DFT results

Crystal & Symmetry & Functional & Result & experimental value \\
\hline
UBi₂NaSe₆ & R3, No. 146 & r2SCAN+rVV10 & J$_{s}$ 0.040 T & - \\
Tl$_{3}$CrSn$_{2}$Se$_{6}$ & C2/m & r2SCAN+rVV10 & J$_{s}$ 0.076 T; spin polarisation at the Fermi level -5 % & - \\
NaCu$_{2}$CoF$_{6}$ & P1 & r2SCAN+U & J$_{s}$ 0.39 T; spin polarisation at the Fermi level -100 % & - \\
TaFe$_{2}$Ru & F$\bar{4}$3m & r2SCAN meta-GGA & J$_{s}$ 1.05 T; spin polarisation at the Fermi level 3 % & - \\
CoTi$_{4}$Te$_{8}$ & C2/m & r2SCAN+rVV10 & J$_{s}$ 0.063 T; spin polarisation at the Fermi level -5 % & - \\
MnAuSn & F-43m & r2SCAN meta-GGA & J$_{s}$ 0.77 T; spin polarisation at the Fermi level 25 % & saturation moment per atom = 1.267 μB (saturation magnetisation) \\
Co$_{4}$Rh & I4/m & r2SCAN meta-GGA & J$_{s}$ 1.72 T; spin polarisation at the Fermi level -63 % & - \\
Ba6In2NF & Fm-3m & r2SCAN+rVV10 & J$_{s}$ 0.060 T; spin polarisation at the Fermi level -51 % & - \\
TiNb3S6 & P6322 & r2SCAN meta-GGA & J$_{s}$ 0.064 T; spin polarisation at the Fermi level 74 % & - \\
CoCu & P3m1 & r2SCAN meta-GGA & J$_{s}$ 0.95 T; spin polarisation at the Fermi level -46 % & - \\
Ta4Ru5In & P4/mmm & r2SCAN meta-GGA & J$_{s}$ 0.11 T; spin polarisation at the Fermi level 56 % & - \\
PbZnMnF$_{6}$ & P$\bar{3}$1c & r2SCAN+U & J$_{s}$ 0.43 T & - \\
MnRhPd14 & Amm2 & r2SCAN meta-GGA & J$_{s}$ 0.53 T; spin polarisation at the Fermi level -65 % & - \\
C$_{16}$H$_{14}$FeN$_{6}$S$_{4}$ & P$\bar{1}$ & r2SCAN+rVV10 & J$_{s}$ 0.097 T & - \\
VMnCoPt & Pmmm & r2SCAN meta-GGA & J$_{s}$ 0.61 T; spin polarisation at the Fermi level -79 % & - \\
LaY$_{3}$Mg$_{6}$ & P2$_{1}$/m & r2SCAN meta-GGA & J$_{s}$ 0.032 T; spin polarisation at the Fermi level 9 % & - \\
monoclinic CeTaO4 & P21/c & r2SCAN+U & J$_{s}$ 0.14 T & - \\
VMn$_{2}$Ga$_{5}$ & I4/mmm & r2SCAN meta-GGA & J$_{s}$ 0.45 T; spin polarisation at the Fermi level -29 % & - \\
LaHfAu$_{2}$Ga$_{2}$ & P$\bar{6}$m2 & r2SCAN meta-GGA & J$_{s}$ 0.069 T; spin polarisation at the Fermi level 18 % & - \\
Li$_{4}$CuPu$_{3}$S$_{8}$ & R$\bar{3}$m & r2SCAN meta-GGA & J$_{s}$ 0.48 T; spin polarisation at the Fermi level 100 % & - \\
MnPdTe$_{2}$ & R3m & r2SCAN+rVV10 & J$_{s}$ 0.43 T; spin polarisation at the Fermi level 21 % & - \\
MnFe4Zn & P-3m1 & r2SCAN meta-GGA & J$_{s}$ 2.15 T; spin polarisation at the Fermi level -42 % & - \\
Mn(BF4)2 & C2/m & r2SCAN+U+rVV10 & J$_{s}$ 0.48 T & - \\
SrAgPuS3 & Cmcm & r2SCAN meta-GGA & J$_{s}$ 0.41 T & - \\
FeNi$_{2}$Rh$_{9}$ & P4/mmm & r2SCAN meta-GGA & J$_{s}$ 0.69 T; spin polarisation at the Fermi level -26 % & - \\
Co$_{9}$Ge$_{4}$B$_{2}$ & I$\bar{4}$2m & r2SCAN meta-GGA & J$_{s}$ 0.50 T; spin polarisation at the Fermi level -14 % & - \\
Ca2PtPuO6 & C2/m & r2SCAN+U & J$_{s}$ 0.17 T & - \\
Cs$_{3}$Ce$_{3}$YS$_{8}$ & R$\bar{3}$m & r2SCAN+rVV10 & J$_{s}$ 0.048 T; spin polarisation at the Fermi level 100 % & - \\
C$_{26}$H$_{28}$CoN$_{2}$O$_{10}$ & P$\bar{1}$ & r2SCAN+rVV10 & J$_{s}$ 0.061 T & - \\
GdNi$_{2}$O$_{4}$ & Fd$\bar{3}$m & r2SCAN meta-GGA & J$_{s}$ 1.43 T; spin polarisation at the Fermi level 100 % & - \\
Ta$_{5}$W$_{4}$Cr & P4/mmm & r2SCAN meta-GGA & J$_{s}$ 0.056 T; spin polarisation at the Fermi level -20 % & - \\
BaSrYWO$_{6}$ & P2 & r2SCAN+U & J$_{s}$ 0.080 T & - \\